DFT results

GdNiO3 (R-3c)
functional: r2SCAN, harmonic
r2SCAN frequency of the lowest optical mode at Γ (negative values denote imaginary frequencies): -176 1/cm
highest zone-centre mode frequency from r²SCAN, neglecting LO–TO splitting: 609 1/cm
lowest phonon frequency at cell-doubling wave vectors from r2SCAN (negative values denote imaginary modes): 55 1/cm
frequency of the leading phonon instability in r²SCAN (negative, 0 if no mode is unstable): -176 1/cm
maximum phonon frequency (r2SCAN): 622 1/cm

Al2In2Si3O10 (Fdd2)
functional: HSE06
calculated direct gap Eg^dir: 4.55 eV

LTO NiLa2O4
functional: HSE06
electronic band gap at the HSE06 level: 3.42 eV
lab value: band gap = 4.0 eV (charge-transfer gap from optical and X-ray absorption spectra)

orthorhombic lanthanum iron oxide
functional: PBE+U
density: 6.43 g cm⁻³
lab value: density = 6.631 g/cm³ (perovskite, from unit-cell volume)

ZrPtSi (Pnma)
functional: PBEsol
ΔEf: -1.24 eV/atom

DyPtSn (P-62m)
functional: PBE
volume: 21.9 Å³/atom

Mn3ZnO4 (P-43m)
functional: r2SCAN+U
E(trial's own order) − E(lowest order found, collinear or not): 12.8 meV per magnetic atom
energy lowering due to spin noncollinearity with the structure frozen: 15.6 meV per magnetic atom
angle between moments on the nearest non-collinearly aligned neighbours: 120 °
energy lowering from the most stable collinear to a non-collinear spin structure: 12.8 meV per magnetic atom
energy gain of noncoplanar order over the lowest coplanar or collinear state: 0.0 meV per magnetic atom
stabilisation of the most favourable collinear or non-collinear magnetic structure with respect to FM: 143 meV per magnetic atom

HgTiB (P-3m1)
functional: r2SCAN
magnetization M: 0.00 Bohr magnetons per atom

D019 MoRh3 (P63/mmc)
functional: the RPA on formation and cohesion (on PBEsol's orbitals)
RPA formation energy: -0.28 eV/atom
E_coh (RPA): 5.94 eV/atom

NbSn2S4Se2 (Cm), sheet, 1 layer
functional: PBE+D3(BJ)
cleavage energy: 0.36 J m-2

pearl ash (K2CO3) (Pmmn)
functional: r2SCAN
volume: 17.2 Å³/atom
lab value: K2CO3 (P21/c): volume = 15.71 Å³/atom (diffraction)

Sr4H4BrCl3 (I4mm)
functional: PBEsol
ΔEf: -1.60 eV/atom